Task: estimate the PBEsol result for KNa2Sb (Fm-3m) (at 6 GPa).
Answer: lowest ω_opt(Γ) (< 0 if imaginary) 133.6 cm⁻¹, mean κ_lat (T = 300 K) 4.399 W/(m·K) and mean κ_lat of the monoisotopic crystal at T = 300 K 4.418 W/(m·K)

Q: What does PET-MAD-S 1.6 (machine-learned potential) give for hexagonal close-packed Re (+2.4% biaxial strain in the (0001) plane)?
A: The lowest ω_opt(Γ) (< 0 if imaginary) is 112.3 cm⁻¹.

Task: estimate the PBEsol result for TlGaSe2 (I4/mcm).
Answer: lowest ω_opt(Γ) (< 0 if imaginary) 18.93 cm⁻¹

Task: estimate the PBEsol result for VZrC₂ (P4/mmm, tetragonal) (remark: doubtful).
Answer: lowest ω_opt(Γ) (< 0 if imaginary) 151.7 cm⁻¹

Task: estimate the PBEsol result for GaBPSb (P3m1) (at 3 GPa).
Answer: lowest ω_opt(Γ) (< 0 if imaginary) 70.87 cm⁻¹, mean κ_lat (T = 300 K) 73.14 W/(m·K), lattice contribution to the thermal conductivity normal to the c axis at 300 K 80.54 W/(m·K), c-axis lattice thermal conductivity at 300 K 58.33 W/(m·K) and mean κ_lat of the monoisotopic crystal at T = 300 K 76.89 W/(m·K)

Q: What does SevenNet-l3i5 (machine-learned potential) give for Co₂RuTa (P4/mmm, tetragonal)?
A: The lowest ω_opt(Γ) (< 0 if imaginary) is 66.48 cm⁻¹.

When unstrained ScAs (Fm-3m) is measured, the resistivity is 219 μΩ cm (powder, 300 K, four-lead).
Task: estimate the r²SCAN result for NaCl-type ScAs (+2.4% biaxial strain in the (001) plane).
Answer: lowest ω_opt(Γ) (< 0 if imaginary) 198.4 cm⁻¹, basal-plane resistivity due to electron-phonon scattering at 300 K 23.70 μΩ cm, phonon-induced electrical resistivity in the c direction at 300 K 19.61 μΩ cm, total EPC strength λ 0.106 and electron MFP at 300 K 27.69 nm

Task: estimate the PET-OMAD-S (machine-learned potential) result for MgGeN₂ (P3m1, trigonal).
Answer: lowest ω_opt(Γ) (< 0 if imaginary) 121.7 cm⁻¹

Task: estimate the PBEsol result for ZrPtGe (F-43m) (-3% uniaxial strain along [110]).
Answer: lowest ω_opt(Γ) (< 0 if imaginary) 175.3 cm⁻¹

Task: estimate the PBEsol result for Ni₂Si (Fm-3m, cubic).
Answer: lowest ω_opt(Γ) (< 0 if imaginary) 248.5 cm⁻¹

Q: What does PBEsol give for Al₄P₃As (R3m, rhombohedral)?
A: The lowest ω_opt(Γ) (< 0 if imaginary) is 67.28 cm⁻¹, the mean κ_lat (T = 300 K) is 44.22 W/(m·K), the lattice contribution to the thermal conductivity normal to the c axis at 300 K is 52.81 W/(m·K) and the mean κ_lat of the monoisotopic crystal at T = 300 K is 44.22 W/(m·K).

Task: estimate the PET-OMAD-S (machine-learned potential) result for InAl2As2Sb (I-4m2).
Answer: lowest ω_opt(Γ) (< 0 if imaginary) 59.40 cm⁻¹, mean κ_lat (T = 300 K) 18.32 W/(m·K), lattice contribution to the thermal conductivity normal to the c axis at 300 K 20.64 W/(m·K) and mean κ_lat of the monoisotopic crystal at T = 300 K 18.43 W/(m·K)